Simulation summary

- MgSeTeZn (R3m), substitutional fluorine impurity at the tellurium site: HSE06 ε(1+/1−) − E$_{v}$ 1.66 eV, E$_{c}$ − ε(1+/1−) 0.88 eV
- Br$_{6}$Cs$_{2}$MgPu (Fm$\bar{3}$m): r²SCAN+rVV10 energy above the hull (EAH) 28 meV per atom, crystal binding energy relative to isolated atoms 3.48 eV per atom, mass density 4.81 g cm⁻³, E$_{form}$ (SOC) -1.849 eV per atom
- CoNb$_{2}$Pt (P4/mmm): r2SCAN per-atom electron population of the occupied Nb(4d) states 4.3, mean energy of the filled niobium 4d states measured from the Fermi level -2.43 eV, per-atom electron population of the occupied Co(3d) states 7.7, mean energy of the filled cobalt 3d states measured from the Fermi level -2.07 eV, per-atom electron population of the occupied Pt(5d) states 8.8, mean energy of the filled platinum 5d states measured from the Fermi level -4.24 eV
- Al$_{6}$Ga$_{4}$HfTi (I$\bar{4}$2m): PET-MAD-S 1.6 (machine-learned potential) E$_{form}$ -0.25 eV per atom
- akimotoite (magnesium metasilicate) (R$\bar{3}$): HSE06 theoretical widest band gap in the vicinity of the Fermi level 8.137 eV, theoretical HOMO-LUMO energy gap ΔE$_{HL}$ 8.137 eV; vs experimental value: MgSiO3 (enstatite, Pbca): band gap 8.8 eV (300 K, normal-incidence specular reflectance)
- Cu$_{4}$Hf$_{3}$Zn$_{2}$ (C2/m): r2SCAN small-sphere absorption in water over the 400–700 nm range 16 μm²/μm³, small-sphere absorption in water over the 700–1350 nm range 5.3 μm²/μm³
- Sr2PtInO6 (P21/c): r2SCAN magnetization M 0.10 μ_B/atom
- SbSe$_{2}$ (C2/m): r²SCAN+rVV10 mass density 5.34 g cm⁻³, crystal binding energy relative to isolated atoms 2.92 eV per atom
- AgLaTe$_{2}$ (P2$_{1}$/c): HSE06 theoretical energy gap 1.27 eV
- Ac$_{2}$Cs$_{3}$NpTe$_{6}$ (C2/m): r²SCAN+rVV10 shifted to the HSE06 gap theoretical absorption onset energy minus bandgap 0.42 eV, direct absorption onset at α = 10 μm⁻¹ 3.38 eV, direct optical absorption coefficient α at λ = 589 nm 0.00 per μm, photovoltaic efficiency limit of a 0.5 μm film from direct optical transitions 11.1 %
- TaRhCo (P63/mmc): HSE06 E$_{form}$ -0.27 eV per atom
- BGa$_{2}$Rh$_{6}$ (Fm$\bar{3}$m): r2SCAN per-atom electron population of the occupied B(2p) states 2.3, mean energy of the filled boron 2p states measured from the Fermi level -5.20 eV
- NaO$_{2}$Tl (R$\bar{3}$m), holes in the valence band: HSE06 + spin-orbit coupling maximum power factor divided by relaxation time at room temperature 29 ×10¹⁰ W/(m K² s), maximum power factor divided by relaxation time at 600 K 65 ×10¹⁰ W/(m K² s), maximum power factor divided by relaxation time at 900 K 76 ×10¹⁰ W/(m K² s)
- KZnCrF6 (P-31c): HSE06 largest absolute integrated magnetization in any Cr atomic sphere 2.44 μB
- La3Rh2CuIn3 (P-62m): r2SCAN DOS(E$_{F}$) 0.64 per eV per atom
- NiO$_{6}$RuSr$_{2}$ (P4/mnc): r²SCAN+U worst-axis resistivity scaling figure of merit ρ$_{0}$ × λ 37.9 ×10⁻¹⁶ Ω m², transport spin polarization 100 %
- CoS$_{6}$Ti$_{3}$ (P$\bar{3}$1c): r2SCAN largest sphere-integrated spin magnetic moment 1.78 μB
- Ti3Nb3W2O16 (P-1): rev-vdW-DF2 mass density 6.42 g cm⁻³, density of states at the Fermi level 0.60 per eV per atom
- KTP-type thallium titanyl phosphate: HSE06 V/N 14.0 Å³ per atom; vs experimental value: volume 13.72 Å³/atom (293 K, diffraction)
- cubic InP (110)/cubic AlAs (110): HSE06 E$_{v}$(InP) - E$_{v}$(AlAs) 0.18 eV
- In8Sn3 (C2/m): r2SCAN mean In Bader volume 25.9 Å³, mean Sn Bader volume 29.0 Å³
- Hf$_{2}$ZnZr$_{3}$ (P4/mmm): r2SCAN Fermi-level DOS including spin-orbit effects 1.24 per eV per atom, cohesive energy including spin-orbit coupling 5.12 eV per atom
- Ir$_{3}$La$_{8}$STe$_{4}$ (R$\bar{3}$m), recoil-free γ-ray resonance absorption by iridium-193: r²SCAN+rVV10 Ir isomer shift relative to Ir metal 3.62 mm/s
- BaO$_{4}$TlV (Pnma): r²SCAN shifted to the HSE06 gap n$_{a}$(589 nm) 2.13, refractive index n$_{b}$ at 589 nm 2.14, index of refraction for c-polarized light (589 nm) 2.11
- CaI$_{3}$LaSi (P3m1): r2SCAN spectral bandwidth of optical hyperbolicity 0.74 eV, chroma C* 6, CIE L* 45, a* (+ red, − green) 1, b* value -6, lowest principal plasma energy 0.00 eV
- B$_{2}$Ni$_{7}$Tb$_{3}$ (P6$_{3}$/mmc): r2SCAN mean Tb Bader volume 15.6 Å³, mean Ni Bader volume 13.4 Å³, mean B Bader volume 8.0 Å³
- Ga$_{2}$Ti$_{2}$V (P4/mbm): r2SCAN average net Bader charge per Ti atom 1.21 e, average net Bader charge per V atom 0.41 e, average net Bader charge per Ga atom -1.42 e
- La$_{4}$PdSi$_{3}$ (Pmm2): r2SCAN mean La Bader volume 25.4 Å³, mean Pd Bader volume 27.7 Å³, mean Si Bader volume 26.7 Å³
- Cr$_{2}$Mg$_{2}$O$_{7}$ (P$\bar{1}$): r²SCAN + spin-orbit coupling spin contribution to the magnetization 0.18 T
- Rb3Dy2ErO6 (C2/m): r2SCAN electron band mass 0.58 m_e
- CoMn$_{2}$Si$_{3}$ (P2$_{1}$2$_{1}$2$_{1}$): r2SCAN magnetization M 0.69 μ_B/atom
- Ga$_{3}$GeMn$_{4}$Ni$_{8}$ (R$\bar{3}$m): r2SCAN V$_{zz}$(Ge) 0.18 ×10²¹ V/m², asymmetry parameter of the electric field gradient at Ge 0.00, Ge quadrupolar coupling constant C$_{Q}$ (absolute value) 0.842 MHz, highest NQR transition frequency for Ge 0.140 MHz